First-principles data

aluminum arsenide; DFT (PBEsol); volume per atom: 23 Å³/atom [experimental value: volume 22.67 Å³/atom (diffraction)]
orthorhombic Y7IrS5 in Cmc21, No. 36; r2SCAN meta-GGA; net spin moment with SOC: 0.34 μB per formula unit
Zr6Ta3Ir2Rh in Cmmm, +1.5% biaxial strain in the (100) plane; DFT-LDA; mean density of states in a window of roughly ±0.4 eV centred on E_F: 0.906 states/eV per atom
tetragonal MgCd4O5 in I4/m, No. 87; HSE06 + spin-orbit coupling; intrinsic Seebeck coefficient along the a axis at 900 K: -648 μV K⁻¹; Seebeck tensor component S_cc at 900 K without doping: -292 μV K⁻¹
Sr2Nb2O5N in P4/mmm; r2SCAN meta-GGA; Bader partial charge averaged over Sr sites: 1.62 e; Bader partial charge averaged over Nb sites: 2.60 e; Bader partial charge averaged over O sites: -1.36 e; Bader partial charge averaged over N sites: -1.65 e
tetragonal CuZn6Ga in P4/mmm, No. 123; r2SCAN meta-GGA; optical absorption per unit volume of a small spherical particle in water between 400 and 700 nm: 8.1 μm²/μm³; optical absorption per unit volume of a small spherical particle in water between 700 and 1350 nm: 0.59 μm²/μm³
hexagonal CaNi3Al2 in P6/mmm, No. 191; r2SCAN meta-GGA; n(Ni 3d) per atom summed over filled states: 9.0; occupied Ni 3d band centre relative to E_F: -1.89 eV; n(Al 3p) per atom summed over filled states: 2.5; occupied Al 3p band centre relative to E_F: -3.27 eV
Ta2O5(111) with a Pb(111) overlayer; r2SCAN+rVV10 (remark: this method failed a lab check: a work of adhesion's change between two substrates); interfacial cleavage energy: 0.41 J/m2; interfacial work of adhesion (bounded above by 2γ of the metal): 0.41 J/m2; Young–Dupré contact angle: 97 °